Compound, Symmetry, Case, Theory, Remark, Result, measured
AgAuIn4, "P4/mmm, no. 123", -, r2SCAN meta-GGA, -, zz component of the Ag electric-field-gradient tensor in its principal axis system -0.43 ×10²¹ V/m²; asymmetry parameter η of the Ag EFG tensor 0.00; zz component of the In electric-field-gradient tensor in its principal axis system 0.74 ×10²¹ V/m²; asymmetry parameter η of the In EFG tensor 0.54; magnitude of CQ(In) 13.9 MHz; highest nuclear quadrupole resonance frequency of indium 2.26 MHz, -
CaPdO3, "P63/mmc, no. 194", under 4 GPa, DFT-LDA, -, CBM effective mass 0.83 m0, -
V4Pt, R-3m, -, HSE06 hybrid DFT, -, volume per atom 13 Å3/atom, -
Cs2CuAuI6, "I4/mmm, no. 139", -, r2SCAN meta-GGA, -, hole conductivity effective mass (directional harmonic mean) 0.388 m0, -
apatite calcium fluoride phosphate, -, -, BEEF-vdW, -, volume per atom 13 Å3/atom, volume = 12.52 Å³/atom (diffraction)
BeCd2ZnAs8, C222, -, HSE06 hybrid DFT, -, computed Eg 1.4 eV, -
LiCd2InSe4, I-42m, +3% biaxial strain in the (001) plane, PET-OMat-S (machine-learned potential), -, strain energy per atom 6.003 meV atom⁻¹; mean in-plane normal stress in the tension-positive convention 1.067 GPa, -
ZnTaO3F, "P-1, no. 2", Vac_F center, DD-RSH-CAM, further charges may be stable, transition level (+1/-1) above Ev 6.12 eV; transition level (+1/-1) below Ec 1.79 eV, -
Y3Ge5, "Fdd2, no. 43", -, r2SCAN meta-GGA, -, nearest-neighbour spacing d(Ge–Ge) 2.54 Å; minimum Y–Ge interatomic distance 2.95 Å, -
LaRu4Sb12, Im-3, -, r2SCAN meta-GGA, -, L* 77; color coordinate a* 1; b* value -3; C* 3, -
"cubic copper(I) bromide (110)/cubic silicon(110) heterostructure, coincidence cell 3", -, -, HSE06 hybrid DFT, this method missed its lab check, hole barrier from the film into the substrate -0.50 eV; electron barrier from the substrate into the film 0.55 eV, -
theta-aluminium oxide, -, Vac_Al–Si_Al center, HSE06 hybrid DFT, -, total magnetization for charge state q = -2 0 μ_B, -
InAsO4·H2O(010), "P-1, no. 2", "top layer H (out of OH), then O, H, O (out of OH) and In, from the bulk band edges", HSE06 hybrid DFT, -, conduction band minimum below the vacuum level 3.6 eV, -
Ag2NbV2S6, P-1, -, r2SCAN meta-GGA, -, zz component of the V electric-field-gradient tensor in its principal axis system -3.93 ×10²¹ V/m²; asymmetry parameter η of the V EFG tensor 0.66; magnitude of CQ(V) 4.94 MHz; highest nuclear quadrupole resonance frequency of vanadium 1.01 MHz, -
PtTl/amorphous alumina, -, -, r²SCAN with HSE06 band edges, a learned potential made the glass; doubtful, hole barrier height 4.145 eV, -
RbH2PO4·H2O, "P21/c, no. 14", positive charge carriers (holes), HSE06+SOC, "The holes are so heavy that they may hop rather than move in bands, which the calculation assumes", "Seebeck coefficient (1e+18 cm⁻³ doping, 600 K) 850 μV/K; Seebeck coefficient (1e+19 cm⁻³ doping, 600 K) 651 μV/K; Seebeck coefficient (1e+20 cm⁻³ doping, 600 K) 453 μV/K; Seebeck coefficient (1e+21 cm⁻³ doping, 600 K) 254 μV/K", -
Ba2Au, I41/amd, "Ni substituting for Au, 1 in 8", SG4, -, density of states within about 0.4 eV of the Fermi energy 0.830 states/eV per atom, -
RbAcCuO3, "C2/m, no. 12", -, r²SCAN+U, -, enthalpy of formation -2.2 eV/atom, -
NaRhZrO4, "Imma, no. 74", Rh_Na center, r²SCAN with HSE06 band edges, further charges may be stable, "zero-phonon transition energy for hole capture by the q = 0 defect 1.59 eV; reorganisation energy λ for hole capture by a centre of charge 0 0.75 eV; ⟨ħω⟩ (h⁺ capture, initial q = 0) 36 meV; lower-bound Huang-Rhys factor for capture of a hole by the defect with charge 0 20.7; classical barrier for nonradiative hole capture in charge state 0 0.24 eV; luminescence band maximum for radiative capture of a hole by the defect with charge 0 0.85 eV", -
DySI, "Pmmn, no. 59", 300 K, r²SCAN+rVV10, -, median MFP of heat-carrying phonons 10 nm; median vg of heat-carrying phonons 1.5 km s⁻¹; median τph (heat carriers) 8.0 ps, -
Li2SrMnBr6, "R3, no. 146", -, r²SCAN+U+rVV10, -, magnetic moment on the manganese atom 4.57 μ_B, -
BaY2Rh9, "R-3m, no. 166", -, r2SCAN meta-GGA, -, L* 86; color coordinate a* 0.00; b* value 6; C* 6, -
CuAu2Zn4, "R-3m, no. 166", -, r2SCAN meta-GGA, -, enthalpy of formation -0.2 eV/atom, -
Hf2WIn, "P4/mmm, no. 123", -, HSE06 hybrid DFT, -, density of states within about 0.2 eV of the Fermi energy 0.365 states/eV per atom; avg. Fermi velocity vF 5.840 10⁵ m/s, -
LiRhF4, Cmmm, -1.2% uniaxial strain along [010], Hartree-Fock+SOC, -, computed Eg 15.7 eV, -
C26H18N4, "P-1, no. 2", -, r²SCAN+rVV10, -, number of 2p electrons per carbon atom in filled states 2.7; mean energy of the filled carbon 2p states measured from the valence band edge -5.01 eV; number of 1s electrons per hydrogen atom in filled states 0.7; mean energy of the filled hydrogen 1s states measured from the valence band edge -5.64 eV; number of 2p electrons per nitrogen atom in filled states 3.4; mean energy of the filled nitrogen 2p states measured from the valence band edge -3.68 eV, -
ordered SnSe0.5S1.5, "Cm, no. 8", positive charge carriers (holes), r²SCAN+SOC, "The undoped crystal's own electrons and holes change the coefficient by 10 μV/K or more up to 10¹⁸ per cm³ at 900 K, and the second set's often at heavier doping and lower temperature too. Those values hang on the gap, and on giving electrons and holes the same relaxation time. r2SCAN usually makes a gap too narrow. HSE06 gives these bands a gap of 1.79 eV", "Seebeck coefficient (1e+18 cm⁻³ doping, 300 K) 636 μV/K; Seebeck coefficient (1e+19 cm⁻³ doping, 300 K) 438 μV/K; Seebeck coefficient (1e+20 cm⁻³ doping, 300 K) 243 μV/K; Seebeck coefficient (1e+21 cm⁻³ doping, 300 K) 81 μV/K", -
K2Y2USe6, C2/m, -, r²SCAN+rVV10 shifted to the HSE06 gap, -, refractive index n (λ → ∞) 2.16; optical dielectric constant 4.68; RI at 589 nm 2.26; static electronic birefringence 0.166; optical anisotropy Δn (589 nm) 0.211; threshold energy for direct absorption of 1 per micrometer 2.62 eV, -
tetragonal tin(II) fluoride, -, conduction-band electrons, r²SCAN+SOC, -, highest power factor normalised by the relaxation time at room temperature with a Seebeck coefficient of magnitude no less than 100 microvolts per K 11 ×10¹⁰ W/(m K² s), -
Ti4Mo, "C2/m, no. 12", -, SOGGA, -, density of states within about 0.2 eV of the Fermi energy 1.381 states/eV per atom, -
MnGeO2, P21, -, r²SCAN+U+rVV10, -, energy above the convex hull 197 meV atom⁻¹; mass per unit volume 5.11 g/cm^3, -
Mg2Pt6B, "P4/mmm, no. 123", -, r2SCAN meta-GGA, -, volume per atom 15 Å3/atom, -